Computed values

* In₂CuHf₄ [Cmmm, no. 65]: r²SCAN mass per unit volume 11.90 g/cm^3, energy above the convex hull of competing phases 75 meV per atom, cohesive energy 5.04 eV/atom, Fermi-level density of states 0.80 per eV per atom
* 3C-Ag: LDA elastic stiffness c11 162.3 GPa, elastic stiffness c12 124.8 GPa, elastic stiffness c44 65.12 GPa, polycrystalline Poisson's ratio ν (Hill average) 0.368, speed of sound (longitudinal, polycrystalline) 4.137 km s⁻¹, transverse acoustic velocity vT in polycrystalline form 1.889 km s⁻¹; vs measured: C11 = 124 GPa (single crystal, 300 K), C12 = 93.7 GPa (single crystal, 298 K), C44 = 43.7 GPa (single crystal, 293 K, isothermal), Poisson's ratio = 0.37 (fcc, 298 K), longitudinal speed of sound = 3650 m/s (298 K), transverse speed of sound = 1.61 km/s (polycrystal, 295 K)
* ZnCaO₂ [I4₁/amd, no. 141]: PBEsol computed E_gap 2.47 eV
* LaLiAs₂ [P4/nmm, no. 129]: r²SCAN mass per unit volume 5.57 g/cm^3, energy above the convex hull of competing phases 23 meV per atom, Fermi-level density of states 0.20 per eV per atom
* CeRuSn [C2/m]: r²SCAN mass per unit volume 8.71 g/cm^3, energy above the convex hull of competing phases -143 meV per atom, cohesive energy 5.21 eV/atom, Fermi-level density of states 0.60 per eV per atom
* LaSbTe [I4/mmm, no. 139]: PBE mass per unit volume 6.81 g/cm^3, energy above the convex hull of competing phases 13 meV per atom, cohesive energy 4.38 eV/atom, Fermi-level density of states 0.24 per eV per atom
* W2AgPt [Pmm2], on the lattice of W2IrPt: PBEsol DOS within ~0.2 eV of EF 0.502 states/eV per atom, average band velocity magnitude at EF 4.001 10⁵ m/s, direction-averaged ωp 4.352 eV, directionally averaged resistivity–mean free path product 13.82 10⁻¹⁶ Ω m²
* Al₂AuCo [Fm3̄m, no. 225]: EAM (force field) lowest zone-center optical phonon frequency (negative if imaginary) 101.9 1/cm
* Ta₃MnO₆ [Immm, no. 71]: PBE mass per unit volume 9.68 g/cm^3, energy above the convex hull of competing phases 168 meV per atom, cohesive energy 6.96 eV/atom, Fermi-level density of states 0.35 per eV per atom
* Mg₂GeHfO₆ [R3, no. 146], Bi_Hf defect, 1 out of 4: r²SCAN computed width of the largest electronic gap close to EF 2.558 eV, computed HOMO-LUMO gap 0.479 eV
* ZnLiSi [P6̄m2, no. 187]: r²SCAN heat of formation -0.16 eV/atom
* Mn₂ZrB₂C [Cmmm, no. 65]: PBE mass per unit volume 6.49 g/cm^3, cohesive energy 6.20 eV/atom, Fermi-level density of states 0.51 per eV per atom
* SnP₂S₆ [R3, no. 146], nanosheet, 1L: PET-OMat-S+D3(BJ) (machine-learned potential) cleavage energy 0.28 J m-2
* VZnSiO₄ [Imma, no. 74]: r2SCAN+U largest atomic magnetic moment 2.16 Bohr magnetons, volume magnetization μ0M 0.00 T, energetic preference for ferromagnetism over the lowest-lying alternative ordering -215.5 meV per magnetic atom
* ScInAlN3 [Cm], -2.4% biaxial strain in the (001) plane: PBEsol E(ε) − E(0) 12.68 meV per atom, average in-plane stress (σxx + σyy)/2 (tensile > 0) -6.527 GPa
* Os [P63/mmc], -1.6% biaxial strain in the (0001) plane: r²SCAN electron-phonon resistivity at 300 K 6.5 μΩ cm; vs measured: unstrained Os (P63/mmc): resistivity = 9.1 μΩ cm (273 K)